Simulation summary

Rb2ScIO6 [R-3m] by r²SCAN => electron mass (in the ab plane) 6.2 m_e, electron mass (along c) 1.1 m_e
ZnSnAsP [I-42d], random alloy by HSE06 => gaps to the conduction edge at other points (zone-boundary point k = (0.5, 0.5, 0)) 1.58 eV
amorphous Si47Al29Li17Ba7 oxide by r2SCAN+rVV10 (remark: a learned potential made the glass) => Cahill-Pohl minimum thermal conductivity at 300 K 1.1 W/(m K), Cahill-Pohl minimum thermal conductivity at high temperature 1.2 W/(m K), longitudinal speed of sound 5.66 km/s, transverse speed of sound 3.24 km/s
Sr2CoTcO6 [P-1] by r2SCAN+U => volume 12 Å³ per atom
Nb2CuSi2 [Immm] by r2SCAN+rVV10 => volume 14 Å³ per atom
Mn(PF6)2 [P-1] by r2SCAN+U+rVV10 => energy above hull 0.0 meV/atom, density 3.35 g/cm³
PrHfSbO6 [P312] by HSE06 (remark: without spin-orbit coupling) => complexity factor of the electrons in HSE06 1, electron mass in HSE06, in the lightest direction 0.44 mₑ, electron mass in HSE06, in the heaviest direction 0.64 mₑ, least vertical distance from the electrons' band to the next, near its edge, in HSE06 2.38 eV, assured complexity factor of the electrons in HSE06 1, assured density-of-states mass of the electrons in HSE06 0.49 mₑ
orthorhombic Y2TiO5 [Pnma], p-type conduction by HSE06+SOC => Seebeck coefficient at 600 K (doping 1e+18 per cm³) 746 μV/K, Seebeck coefficient at 600 K (doping 1e+19 per cm³) 548 μV/K, Seebeck coefficient at 600 K (doping 1e+20 per cm³) 349 μV/K, Seebeck coefficient at 600 K (doping 1e+21 per cm³) 149 μV/K
Mg2NiO3 [Immm] by r2SCAN+U => rms displacement at 298 K (O, a) 0.063 Å, rms displacement at 298 K (O, b) 0.063 Å, rms displacement at 298 K (O, c) 0.064 Å
ordered TlI0.5Cl0.5 [Amm2], -0.5% (001) biaxial strain by LDA => lowest optical phonon at the zone centre (negative if imaginary) 21.51 cm⁻¹
ordered AgGa1.5Al1.5 [C2/m] by r²SCAN => states at the Fermi level per eV per atom of its element (Ag 4d) 0.066, states at the Fermi level per eV per atom of its element (Ga 4s) 0.11, states at the Fermi level per eV per atom of its element (Ga 4p) 0.25, states at the Fermi level per eV per atom of its element (Al 3p) 0.25
Pt2TiO6 [P4_2/mnm] by r2SCAN+U => highest zone-centre line's slope with pressure 4.99 cm⁻¹ per GPa, highest zone-centre line's Grüneisen parameter 1.58, highest Raman-active line's slope with pressure 4.99 cm⁻¹ per GPa, least Grüneisen parameter of a zone-centre line above 50 cm⁻¹ -11.36, bulk modulus under hydrostatic pressure 253 GPa, highest vibration at Γ, without the longitudinal shift 799 cm⁻¹
tetragonal CdZnTe2(112) [zincblende (110)]/tetragonal InGaSb2(100) [zincblende (110)] heterostructure, lattice match 4 by r2SCAN+rVV10 with HSE06 band edges (remark: not checked against measurements) => valence offset (film less substrate) -0.76 eV, conduction offset (film less substrate) 0.66 eV
C10H14O [Cmc2_1] by r2SCAN+rVV10 => electron effective mass 3.80 electron masses
Y4Pd2Ga5 [P2/m] by r²SCAN => interband ε2 (3 eV) 11, interband ε2 (5 eV) 6.9
ErZnGa [P6_3/mmc] by r²SCAN => field gradient Vzz (Zn) 7.08 ×10²¹ V/m², field gradient's asymmetry (Zn) 0.00, quadrupole coupling size (Zn) 20.9 MHz, highest NQR line (Zn) 6.26 MHz, field gradient Vzz (Ga) 4.47 ×10²¹ V/m², field gradient's asymmetry (Ga) 0.00
C14H10Cl4FeO2S7 [P-1] by r2SCAN+rVV10 => volume 14 Å³ per atom; vs measured: volume 14.71 Å³/atom (296 K, diffraction)
Cd3Se2Te [P3m1] by bond-order (force field) => volume 30 Å³ per atom
ordered Ge0.4Sn0.6S0.4Se1.6 [P3m1] by r2SCAN+D3(BJ) => density 5.481 g/cm³, mean distance to the nearest neighbour 2.620 Å, lattice constant a 3.705 Å, mean distance from the Ge site to its 6 nearest neighbours 2.568 Å
ZnNpF6·3H2O [C2/c] by r2SCAN shifted to the HSE06 gap => refractive index at long wavelengths 1.54, electronic permittivity 2.36, refractive index at 589 nm 1.55, birefringence at long wavelengths 0.038, birefringence at 589 nm 0.040, Abbe number 67
Ag2UW2O10 [Pnma] by r²SCAN => electrons per atom (filled shells, Ag 4d) 9.9, band centre from the valence band top (filled shells, Ag 4d) -1.51 eV, electrons per atom (filled shells, U 6d) 1.6, band centre from the valence band top (filled shells, U 6d) -4.40 eV, electrons per atom (filled shells, U 5f) 2.6, band centre from the valence band top (filled shells, U 5f) -2.72 eV
Zn2TiO4 [P4322], electrons by HSE06+SOC => Seebeck coefficient at 600 K (doping 1e+18 per cm³) -658 μV/K, Seebeck coefficient at 600 K (doping 1e+19 per cm³) -460 μV/K, Seebeck coefficient at 600 K (doping 1e+20 per cm³) -266 μV/K, Seebeck coefficient at 600 K (doping 1e+21 per cm³) -102 μV/K
ordered MgSnAs0.5P1.5 [C2], T = 600 K by r2SCAN+rVV10 => median free path (heat carriers) 99 nm, median speed (heat carriers) 2.6 km/s, median lifetime (heat carriers) 34 ps
PtPd6Ag [Fm-3m] by LDA => density of states within about 0.4 eV of the Fermi level 1.373 states/eV per atom
Cu2Al3 [P-3m1], scandium-on-copper substitution, 1 out of 18 by HSE06 => density of states within about 0.4 eV of the Fermi level 0.270 states/eV per atom
Y4PdPt2 [R-3m] by r²SCAN => nearest neighbours (Y–Pt) 2.95 Å, nearest neighbours (Y–Pd) 3.01 Å
Ca2Mn2Zn15 [R-3m] by r²SCAN => volume 16 Å³ per atom
InSnF4 [P-1] by r²SCAN => electron effective mass 1.30 electron masses
RbTlClBr [P4/mmm], neutral rubidium-site vacancy, periodic cell with 32 atoms by r²SCAN => calculated widest gap near the Fermi level 3.203 eV, calculated gap between filled and empty levels 0.000 eV
Ba2NBr [R-3m] by r²SCAN => lowest optical phonon at the zone centre (negative if imaginary) 63.38 cm⁻¹, mean lattice thermal conductivity at 300 K 1.386 W/(m K), lattice thermal conductivity across the c axis at 300 K 1.469 W/(m K), lattice thermal conductivity along the c axis at 300 K 1.221 W/(m K), mean lattice thermal conductivity at 300 K with a single isotope of each element 1.389 W/(m K)
Y3Mg2Ir2PtZn [Amm2] by r²SCAN => plasma frequency 3.17 eV, rms Fermi velocity 3.49 ×10⁵ m/s, resistivity times mean free path 19.1 ×10⁻¹⁶ Ω m², lowest plasma frequency 2.82 eV, highest plasma frequency 3.76 eV, resistivity times mean free path along best axis 13.4 ×10⁻¹⁶ Ω m²
Ca2PdAuP2 [P-6m2] by r²SCAN => volume 20 Å³ per atom